Simulation summary

Compound; Space group; experiment; Method; Remark; Volume [Å3/atom]
RuIrSn6; P-1; -; r²SCAN; -; 22.5
Ti2Cd; P63/mmc; Ti2Cd (I4/mmm): volume = 18.36 Å³/atom (diffraction); MACE-MPA-0 (machine-learned potential); -; 18.4
Cs2CaYbAs2; P-4m2; -; r2SCAN+rVV10; -; 35.9
Ga2Te3; Cc; -; PET-OMat-S (machine-learned potential); -; 33.1
C10H6BrN3S; P-1; volume = 12.44 Å³/atom (293 K, diffraction); r2SCAN+rVV10; -; 11.7
Ag2LiSbTe4; I-42m; -; PET-OMAD-S (machine-learned potential); -; 32.1
EuSiF6; R-3m; -; r²SCAN; -; 11.7
TiAg2Al; Fm-3m; -; TM; -; 16.2
Y3ScS6; R-3; -; r2SCAN+rVV10; -; 24.3
Ba2HfZrO6; Fm-3m; -; MACE-MPA-0+D3(BJ) (machine-learned potential); -; 14.9
ScRhCoCd; Imm2; -; HSE06; doubtful; 16.6
CdGa2Br6; C2/c; -; r2SCAN+rVV10; -; 30.5